DFT results

rhombohedral CdHgZn5Te7 [R3m, no. 160], neutral antisite Cd on the Zn sublattice (CdZn) (site 5 of 5), periodic cell with 42 atoms; HISS; calculated largest spacing between adjacent energy levels near the Fermi level 1.669 eV; calculated electronic gap between occupied and empty levels 1.669 eV
rhombohedral LaGe3 [R-3m, no. 166]; r²SCAN+rVV10; formation energy -0.5 eV/atom
monoclinic IrBiSb [P2_1/c, no. 14]; r2SCAN; plasma frequency ωp 1.28 eV; square root of the mean-square Fermi velocity 3.34 ×10⁵ m/s; bulk resistivity × electron mean free path 115 ×10⁻¹⁶ Ω m²; minimum unscreened plasma frequency 1.03 eV; maximum plasma frequency 1.50 eV; ρλ along the most favorable axis 99.1 ×10⁻¹⁶ Ω m²
tetragonal RbMnSe2 [I-4m2, no. 119]; r²SCAN+rVV10; L* (CIELAB colour) 36; redness (a*) -1; b* -19; CIELAB chroma C* 19
monoclinic CsSnI2Cl [Cm, no. 8]; r²SCAN+rVV10; electron effective mass m* 0.20 mₑ
cubic CaLaAuSn [F-43m, no. 216], 197Au Mössbauer spectrum; r2SCAN; QS(Au) 0.00 mm/s
orthorhombic Ta4Mo5 [Fmmm, no. 69]; PBEsol; mean density of states in a window of roughly ±0.4 eV centred on EF 0.607 states/eV per atom
monoclinic Mn2CrS6 [C2/m, no. 12]; r²SCAN + spin-orbit coupling; spin-only saturation magnetization μ₀M_s 0.57 T
monoclinic Sn2H2Cl4 [P2_1/c, no. 14], at 1.5 GPa; HSE06; calculated min. direct gap 4.256 eV; mh* (harmonic average over directions) 1.394 mₑ
rhombohedral K2ScTe3O12 [R-3m, no. 166]; r2SCAN; plasma frequency ωp 1.07 eV; square root of the mean-square Fermi velocity 1.47 ×10⁵ m/s; bulk resistivity × electron mean free path 66.0 ×10⁻¹⁶ Ω m²; minimum unscreened plasma frequency 0.75 eV; maximum plasma frequency 1.51 eV; ρλ along the most favorable axis 35.6 ×10⁻¹⁶ Ω m²
amorphous Ti69N31; r2SCAN (remark: a learned potential made the glass; some cells are partly ordered; this method failed its lab check); total thermal conductivity κ_tot at 600 K 7.60 W m⁻¹ K⁻¹
tetragonal Ba2Ir3PdSb4 [P-4m2, no. 115]; r2SCAN; 5s-projected electron count per Sb site in the occupied bands 1.6; band center ε_5s − EF of occupied Sb states -9.94 eV; 5p-projected electron count per Sb site in the occupied bands 3.6; band center ε_5p − EF of occupied Sb states -3.67 eV
TiCl3 [C2/m]; r²SCAN+U+rVV10; volume 24 Å^3/atom; vs experiment: volume = 23.39 Å³/atom (diffraction)
R-3m Ba3P2O8(0001) with a R-3c Al2O3(0001) overlayer; r²SCAN+rVV10 with HSE06 band edges; VBM of Al2O3 relative to Ba3P2O8 -0.308 eV; CBM of Al2O3 relative to Ba3P2O8 0.829 eV
rhombohedral Na2TlYBr6 [R3, no. 146]; r²SCAN shifted to the HSE06 gap + spin-orbit coupling; ordinary refractive index at 589 nm 1.91; real part of the refractive index for E ∥ c at 589 nm 1.89
Li3Pa3HfSe8 [R-3m]; r2SCAN; energy above the ground-state hull 34 meV atom⁻¹; cohesive energy (E_coh) 4.88 eV/atom; mass density 6.87 g cm⁻³; formation energy with SOC -1.513 eV/atom
monoclinic Pd4Cu3Au2 [C2/m, no. 12]; r2SCAN; bulk resistivity times mean free path along the axis where the product is largest 14.1 ×10⁻¹⁶ Ω m²
tetragonal ordered Mg0.5Hg0.25Cd0.25S [I-42m, no. 121], temp. 300 K; r2SCAN; median velocity of phonons carrying heat along the worst-conducting direction 1.5 km/s; τ_median of heat carriers along the axis of smallest κ 69 ps
Fm-3m NaF(100) on I4/mmm KrF2(112); r²SCAN+rVV10 with HSE06 band edges; VBM of NaF relative to KrF2 1.77 eV; CBM of NaF relative to KrF2 5.96 eV
triclinic SrC3 [P-1, no. 2]; r²SCAN+rVV10; mass density 3.57 g cm⁻³; decomposition energy ΔEd (compound minus competing phases) 30 meV atom⁻¹; cohesive energy (E_coh) 6.37 eV/atom; total density of states (TDOS) at EF 0.10 per eV per atom
Y3ScO6 [Cmc21], Y vacancy, site 8b at 0.2 0.39 0.05; r²SCAN with HSE06 band edges; (+/2+) thermodynamic transition level above the valence band edge 0.67 eV; (+/2+) thermodynamic transition level below the conduction band edge 4.73 eV; (0/+) thermodynamic transition level above the valence band edge 1.01 eV; (0/+) thermodynamic transition level below the conduction band edge 4.38 eV; (−/0) thermodynamic transition level above the valence band edge 1.17 eV; (−/0) thermodynamic transition level below the conduction band edge 4.23 eV
monoclinic ordered BaZn1.5Cd0.5O3 [C2, no. 5]; r²SCAN+D3(BJ)-ATM; volume 14 Å^3/atom
hexagonal Mg2Ti3O8 [P6_3mc, no. 186], interstitial Mg (Mg_i), growth conditions most conducive to defect formation; r²SCAN with HSE06 band edges (remark: further charges may be stable); defect formation enthalpy with the Fermi energy at midgap -2.39 eV
monoclinic MgAg8Sn2 [C2/m, no. 12]; r2SCAN; total DOS at the Fermi energy calculated with SOC 0.26 per eV per atom